Cu4S3O in I-42m, at 7.5 GPa
functional: PBEsol+D3
theoretical band gap: 0.00 eV

Sc2Cu2S2TeSe in Cm
functional: DD-RSH-CAM
theoretical band gap: 1.37 eV

NiScAlO₄ in Imma
functional: HSE06 hybrid DFT
theoretical band gap: 4.90 eV

wurtzite InN in P63mc, -4.5% biaxial strain in the (10-10) plane, other dimensions held
functional: HSE06 hybrid DFT
theoretical band gap: 0.99 eV
observed: unstrained InN (P63mc): band gap 0.7 eV (300 K, direct)

Tm₂Hf₂O₇ (thulium hafnate) in Ama2
functional: r2SCAN meta-GGA
remark: 4f levels left out
theoretical band gap: 4.29 eV

InGa₄Sb₅ in R3m
functional: HSE06 hybrid DFT
theoretical band gap: 0.45 eV

CaRhTeO₆ in P3̄1c
functional: HSE06 hybrid DFT
theoretical band gap: 1.69 eV

Y₃Zn₂In₄ in C2/m
functional: r2SCAN meta-GGA
theoretical band gap: 0.00 eV

Hg₂SnSiP₄ in I4̄
functional: evGW0
theoretical band gap: 1.21 eV

Mg₉V₁₀O₂₄ in P1̄
functional: HSE06 hybrid DFT
theoretical band gap: 2.22 eV

Mg2Cd2ZnTe5 in Imm2
functional: M06-SX
theoretical band gap: 2.31 eV

Au2In2Sb in P-3m1, -1% biaxial strain in the (0001) plane
functional: PBEsol+D3
theoretical band gap: 0.00 eV

Cs₂NaNpF₆ in Fm3̄m
functional: HSE06 hybrid DFT
theoretical band gap: 2.92 eV

CuZnFe₄O₈ in R3m
functional: HSE06 hybrid DFT
theoretical band gap: 2.03 eV

Mn3SiS2F6 in C2
functional: HSE06 hybrid DFT
theoretical band gap: 4.03 eV

Cu2MnSiS3Se in Cm
functional: r2SCAN0
theoretical band gap: 3.48 eV

AgHg₂GaSe₄ in I4̄2m
functional: PBE0-1/3
theoretical band gap: 1.65 eV

3R-molybdenum diselenide
functional: MN15-L
theoretical band gap: 1.01 eV
observed: MoSe2 (3-layer polytype, R3m): optical gap 1.4 eV (nanostructure, 2 layers, 4 K, photoluminescence)

WOCl₄ (tungsten oxytetrachloride) in I4
functional: r2SCAN0
theoretical band gap: 3.92 eV

MgNi₄B₄ in P4₂/n
functional: r2SCAN meta-GGA
theoretical band gap: 0.00 eV

SrTiV₂O₈ in C2/m
functional: r2SCAN meta-GGA
theoretical band gap: 2.72 eV

Bi₂TeO₆ in Cmce, +2% uniaxial deformation along [010]
functional: DFT-LDA
theoretical band gap: 1.46 eV

PtRh₄ in I4/m
functional: HSE06 hybrid DFT
theoretical band gap: 0.00 eV

tetragonal sodium thioantimonate in P4̄2₁c
functional: HSE06 hybrid DFT
theoretical band gap: 3.17 eV

Ba₂IrAuN in P4/mmm
functional: optB88-vdW
theoretical band gap: 0.00 eV

N in P42/mnm
functional: sX-LDA
theoretical band gap: 8.79 eV
observed: N2 (Pa-3): optical gap 8.5 eV (film, 6 K, VUV absorption)

Cs₂CeThSe₄ in P2/m
functional: HSE06 hybrid DFT
theoretical band gap: 0.00 eV

TaW₃ in Immm
functional: r2SCAN+SOC
theoretical band gap: 0.00 eV

Pd₂TlTe in Pmma
functional: HSE06 with spin-orbit coupling
theoretical band gap: 0.00 eV

Mg₂Zn₃S₄Se in I4̄m2
functional: HSE06 hybrid DFT
theoretical band gap: 3.47 eV

InGeI2Br in Cm
functional: optB88-vdW
theoretical band gap: 1.61 eV

Pb₂ZrTiO₆ (PZT 50/50) in R3m
functional: HSE06 hybrid DFT
theoretical band gap: 3.88 eV